DFT results

Compound, Symmetry, Case, Method, Remark, Result, expt.
Fe4CoSi, P4/mmm, -, DFT-r2SCAN, -, worst-axis ρ0λ 106 ×10⁻¹⁶ Ω m², -
Ba2Zn4InSn3, "P-4m2, no. 115", -, DFT-r2SCAN, -, DOS at the Fermi level (SOC included) 0.26 per eV per atom, -
C2H4N8O6, "P-1, no. 2", -, r²SCAN+rVV10, -, C11 24.6 GPa; C12 13.9 GPa; C13 14.5 GPa; C22 35.7 GPa; C23 12.1 GPa; C33 19.9 GPa, -
BaNb8O14, "Pbam, no. 55", -, DFT-r2SCAN, -, effective mass of electrons along the crystallographic c axis 0.79 m_0; electron effective mass me* along the a direction 1.9 m_0; electron effective mass along b 2.1 m_0, -
Tl6BrCl5, "C2/m, no. 12", -, r²SCAN+rVV10, -, splitting of the top two valence bands 0.55 eV, -
lanthanum oxysulphate, "C2/c, no. 15", "vacant lanthanum site, at the allowed chemical potentials that minimize its formation energy", r²SCAN with HSE06 band edges, -, formation energy at the VBM for charge state +2 2.24 eV; formation energy at the VBM for charge state +1 3.58 eV; formation energy at the VBM for charge state 0 4.95 eV; formation energy at the VBM for charge state -2 8.83 eV; formation energy at the VBM for charge state -3 10.68 eV, -
Bi2Se, "P-3m1, no. 164", [11-20]–[1-100] shear strain: +1.5%, vdW-DF3-opt1, "doubtful: the k-mesh, or the interpolation on it, may be too coarse", energy difference ΔE with respect to the unstrained lattice 0.618 meV atom⁻¹; shear stress component 0.388 GPa, -
LiTl2MnF6, "I4/mmm, no. 139", -, r²SCAN+U, -, NN Mn–F separation 1.87 Å; NN Li–F separation 1.98 Å; NN Tl–F separation 2.92 Å, -
C5H5Cl3GaN, "P2_1/c, no. 14", -, HSE06+D3(BJ), -, mean atomic volume 14.7 Å3/atom, "volume = 14.96 Å³/atom (123 K, diffraction)"
CuBO2, "I-42d, no. 122", negative charge carriers (e⁻), r²SCAN with spin–orbit coupling, "The undoped crystal's own electrons and holes change the coefficient by 10 μV/K or more up to 10¹⁸ per cm³ at 900 K, and the second set's often at heavier doping and lower temperature too. Those values hang on the gap, and on giving electrons and holes the same relaxation time. r2SCAN usually makes a gap too narrow. HSE06 gives these bands a gap of 2.85 eV", max. power factor/τ (T = 300 K) 3.1 ×10¹⁰ W/(m K² s); max. power factor/τ (T = 600 K) 8.5 ×10¹⁰ W/(m K² s); max. power factor/τ (T = 900 K) 15 ×10¹⁰ W/(m K² s), -
Cu3TaTe4, P-43m, -, HSE06 with spin–orbit coupling, -, "Seebeck coefficient S (undoped, DOS scattering, 900 K) 792 uV/K", -
Be2Mg2SeTe3, "P-4m2, no. 115", -, DFT-HSE06, -, ρ_calc 4.215 g/cm^3; mean nearest-neighbour distance 2.529 Å; a 4.120 Å; c-axis length 12.26 Å; Se-site bond length averaged over the 4 nearest neighbours 2.366 Å, -